First-principles data

- Al3NiTa2 (space group R-3m, no. 166): PBEsol+DMFT calculated energy band gap 0.0 eV
- GdNiP (space group P63/mmc, no. 194): HSE calculated energy band gap 0.0 eV
- Au8CaZn4 (space group I4/mmm, no. 139): r²SCAN calculated energy band gap 0.0 eV
- Ge3PbSi4Y6 (space group P1, no. 1): r²SCAN calculated energy band gap 0.0 eV
- ZrMnP (space group Pnma), (010) surface, 7.2 Å film: HSE12 calculated energy band gap 0.0 eV
- BaSrPd2Si2Ge4 (space group Amm2): vdW-DF3-opt1 calculated energy band gap 0.0 eV
- MgCu2SiSSe3 (space group Cm): r2SCAN+D4 calculated energy band gap 1.5 eV
- LiPbRbS2 (space group C2/m, no. 12): HSE calculated energy band gap 2.5 eV
- C6H4S4 (space group P21/c), at 4.5 GPa: DD-RSH-CAM calculated energy band gap 2.3 eV
- CoCuIrS4 (space group Imma, no. 74): HSE calculated energy band gap 0.0 eV
- I4KY (space group C2/m, no. 12): HSE calculated energy band gap 3.1 eV
- 2H-CuO2Y (space group P63/mmc, no. 194), -1.2% biaxial strain parallel to (10-10): evGW0@r2SCAN calculated energy band gap 3.8 eV; vs experiment: unstrained CuO2Y (phase not stated): optical gap 3.5 eV
- ScFeRhSi2 (space group I-4m2): HSE calculated energy band gap 0.0 eV
- C11H8N2 (space group P-1, no. 2): HSE calculated energy band gap 3.2 eV
- Cl2HK (space group I4/mcm, no. 140): r2SCAN+rVV10 calculated energy band gap 6.3 eV
- BaIn2O4 (space group R-3m, no. 166), lattice parameters set to BaBi2O4 values: HSE06+D3 calculated energy band gap 2.0 eV; vs experiment: unstrained BaIn2O4 (monoclinic, P21/c): band gap 2.8 eV (powder, diffuse reflectance)
- As2F8Zn (space group C2/c, no. 15): r2SCAN+rVV10 calculated energy band gap 5.3 eV
- SrGeV2O8 (space group P-3): HSE calculated energy band gap 4.8 eV
- O5OsTl2 (space group P21/c, no. 14): HSE calculated energy band gap 1.2 eV
- K2SnSrTe4 (space group I-42m, no. 121), under uniaxial strain of -1.5% in the [100] direction: HISS+SOC calculated energy band gap 1.8 eV
- AgAlTe2 (space group I-42d), +1.6% biaxial strain in the (110) plane, other dimensions held: LMBJ calculated energy band gap 1.9 eV; vs experiment: unstrained AgAlTe2 (chalcopyrite, I-42d): band gap 2.35 eV
- Fe10GeSi (space group C2/m, no. 12): N12 calculated energy band gap 0.0 eV
- FrHP (space group P1, no. 1): HSE calculated energy band gap 2.4 eV
- Mn2NiO8 (space group P-3, no. 147): HSE calculated energy band gap 2.2 eV
- lanthanum carbonate fluoride (space group P-62m, no. 189): r²SCAN calculated energy band gap 4.8 eV
- scheelite lutetium vanadate, -1.2% biaxial strain parallel to (110): HSE calculated energy band gap 4.1 eV; vs experiment: unstrained LuVO4 (I41/amd): band gap 3.8 eV (single crystal)
- CrF3K3O3 (space group R3, no. 146): HSE calculated energy band gap 4.0 eV
- YTaC2 (space group R-3m): HSE calculated energy band gap 0.0 eV
- GeNiO2 (space group P4/nmm, no. 129): HSE (remark: doubtful) calculated energy band gap 1.9 eV
- BiGaSn (space group I4mm, no. 107), +1% biaxial strain parallel to (100): r²SCAN calculated energy band gap 0.0 eV
- BiCr2GdO8 (space group Imm2, no. 44): HSE calculated energy band gap 1.9 eV
- Au2LaZn3 (space group P6/mmm, no. 191): HSE calculated energy band gap 0.0 eV